Calculated properties

r²SCAN gives B6 Ba7 O18 Pt1 (R-3) a S_vib at 50 K of 77 J/(mol K), a S_vib at 100 K of 224 J/(mol K), a S_vib at 200 K of 483 J/(mol K), a S_vib at 298 K of 685 J/(mol K), a S_vib at 600 K of 1123 J/(mol K) and a S_vib at 1000 K of 1498 J/(mol K).
PBEsol+DMFT predicts that the Ni-Ag-Pb compound Ni2AgPb (I4/mmm) has a Sommerfeld constant of 7.276 mJ/(mol K²).
r²SCAN predicts that thulium rhodium germanide (Tm4Rh7Ge6) (Im-3m) has an E_above_hull of 0.0 meV atom⁻¹, a DOS at EF of 0.47 per eV per atom, a band-structure Sommerfeld coefficient γ_band of 18.7 mJ/(mol K²) and a density of 10.73 g cm⁻³.
r²SCAN+rVV10 gives Ce3 Ge1 S8 Tl3 (R-3m) an E_above_hull of 121 meV atom⁻¹, an atomisation energy per atom of 4.59 eV/atom, a DOS at EF of 0.91 per eV per atom, a band-structure Sommerfeld coefficient γ_band of 32.2 mJ/(mol K²), a density of 5.41 g cm⁻³ and a formation energy with SOC of -1.311 eV/atom.
r²SCAN gives the Sc-Pt-In compound Sc12Pt6In (Im-3) an E_above_hull of 139 meV atom⁻¹, an atomisation energy per atom of 5.36 eV/atom, a DOS at EF of 0.74 per eV per atom, a band-structure Sommerfeld coefficient γ_band of 33.2 mJ/(mol K²), a density of 7.50 g cm⁻³ and a formation energy with SOC of -0.882 eV/atom.
r²SCAN+DMFT at 600 K with a fixed double counting predicts that VFeAl (Imma) (double counting: fixed, bands: r2scan, kelvin: 600) has a spectral weight on magnetic ions normalised to the total at the poorer edge of the DMFT energy gap, assigned 0 if there is no gap or a broad band sets it of 0.00 % and an electronic heat capacity coefficient by DMFT of 21.6 mJ/(mol K²).
r²SCAN predicts that silver copper manganese selenide (AgCu2MnSe4) (I-42m) has a heat capacity at 50 K and constant volume of 82.4 J/(mol K), a heat capacity at 100 K and constant volume of 142.4 J/(mol K), a heat capacity at 200 K and constant volume of 180.8 J/(mol K), a heat capacity at 298 K and constant volume of 190.4 J/(mol K), a heat capacity at 600 K and constant volume of 197.6 J/(mol K) and a heat capacity at 1000 K and constant volume of 198.4 J/(mol K).
PBEsol+DMFT gives barium copper nickel phosphide (Ba2CuNi3P8) (P-4m2) a Sommerfeld constant of 15.71 mJ/(mol K²).
r²SCAN+rVV10 gives La4 P1 S1 Sb2 (P2/m) an E_above_hull of 44 meV atom⁻¹, an atomisation energy per atom of 5.46 eV/atom, a DOS at EF of 0.30 per eV per atom, a band-structure Sommerfeld coefficient γ_band of 5.68 mJ/(mol K²), a density of 5.88 g cm⁻³ and a formation energy with SOC of -1.818 eV/atom.
As measured, Bi2Pd (I4/mmm) has a Sommerfeld coefficient of 7.38 mJ/(mol K²) (at a low temperature, by relaxation calorimetry, on a single crystal). PBEsol+DMFT gives the Bi-Pd compound Bi2Pd (C2/m) a Sommerfeld constant of 3.171 mJ/(mol K²).
r²SCAN predicts that yttrium rhodium gallium silicide (Y2Rh4GaSi3) (P-4m2) has an E_above_hull of 42 meV atom⁻¹, an atomisation energy per atom of 5.77 eV/atom, a DOS at EF of 0.57 per eV per atom, a band-structure Sommerfeld coefficient γ_band of 13.5 mJ/(mol K²) and a density of 7.41 g cm⁻³.
PBEsol+DMFT gives ZrNbNi2Si4 (P4mm) a Sommerfeld constant of 18.400 mJ/(mol K²).
In experiments on NiS (R3m), the linear thermal expansion coefficient is 14.5 10⁻⁶/K (295 K). In experiments on NiS (phase not stated), the heat capacity is 46.9 J/(mol K) (298.15 K). GGA-PBEsol gives α-NiS a minimum optical phonon frequency ω_min at the Γ point (imaginary modes negative) of 94.21 cm^-1, an average linear thermal expansion coefficient at 300 K of 14.08 ppm/K, an in-plane (⊥ c) coefficient of linear thermal expansion at 300 K of 14.00 ppm/K, a c-axis coefficient of thermal expansion (CTE) at 300 K of 14.22 ppm/K, a Grüneisen parameter at 300 K of 2.203 and a heat capacity at 300 K under constant pressure of 48.34 J/(mol K).
PBEsol+DMFT predicts that the Rh-Co-Ni-Ga compound RhCo3Ni2Ga6 (I4/mmm) has a Sommerfeld constant of 28.61 mJ/(mol K²).
r²SCAN gives YScPd4Zn2 (R-3m) an E_above_hull of 56 meV atom⁻¹, an atomisation energy per atom of 4.20 eV/atom, a DOS at EF of 0.51 per eV per atom, a band-structure Sommerfeld coefficient γ_band of 9.68 mJ/(mol K²) and a density of 8.42 g cm⁻³.
PBEsol+DMFT gives zirconium titanium tungsten nitride (ZrTiW2N2) (Amm2) a Sommerfeld constant of 11.322 mJ/(mol K²).
r²SCAN predicts that NiSn with 1 of 10 Ni atoms replaced by Cu has a volume change on formation from the elements of -10.23 %, a ΔfH of -0.2509 eV/atom and an energy relative to the lowest-energy decomposition products of -0.0003 eV/atom.
PBEsol+DMFT gives scandium iron carbide (ScFeC2) (Amm2) (-0.8% equibiaxial strain in (001)) a Sommerfeld constant of 13.144 mJ/(mol K²).
r²SCAN+rVV10 predicts that Bi1 I1 O4 (Pca21) has a S_vib at 50 K of 18.0 J/(mol K), a S_vib at 100 K of 50.4 J/(mol K), a S_vib at 200 K of 108.0 J/(mol K), a S_vib at 298 K of 153.0 J/(mol K), a S_vib at 600 K of 245.4 J/(mol K) and a S_vib at 1000 K of 318.6 J/(mol K).
r²SCAN predicts that As1 Hf6 Sb2 (P-62m) has an E_above_hull of 28 meV atom⁻¹, an atomisation energy per atom of 5.75 eV/atom, a DOS at EF of 0.75 per eV per atom, a band-structure Sommerfeld coefficient γ_band of 15.84 mJ/(mol K²), a density of 12.29 g cm⁻³ and a formation energy with SOC of -0.629 eV/atom.
r²SCAN gives F4 La2 S2 Sr1 (I4/mmm) a heat capacity at 50 K and constant volume of 45.0 J/(mol K), a heat capacity at 100 K and constant volume of 119.7 J/(mol K), a heat capacity at 200 K and constant volume of 185.4 J/(mol K), a heat capacity at 298 K and constant volume of 205.2 J/(mol K), a heat capacity at 600 K and constant volume of 219.6 J/(mol K) and a heat capacity at 1000 K and constant volume of 222.3 J/(mol K).
r²SCAN predicts that HgB4O7 (Pmn21) has a heat capacity at 50 K and constant volume of 23 J/(mol K), a heat capacity at 100 K and constant volume of 48 J/(mol K), a heat capacity at 200 K and constant volume of 103 J/(mol K), a heat capacity at 298 K and constant volume of 154 J/(mol K), a heat capacity at 600 K and constant volume of 240 J/(mol K) and a heat capacity at 1000 K and constant volume of 275 J/(mol K).
PBEsol+DMFT predicts that Ir2RhAl3 (Cmmm) (+1% biaxial strain in the (001) plane) has a Sommerfeld constant of 5.790 mJ/(mol K²).
r²SCAN gives Au5Sn with platinum occupying 6 out of 20 gold sites and zinc occupying 2 out of 4 tin sites (remark: it fails the test of stability) a volume change on formation from the elements of -2.20 %, a ΔfH of -0.104 eV/atom and an energy relative to the lowest-energy decomposition products of 0.12 eV/atom.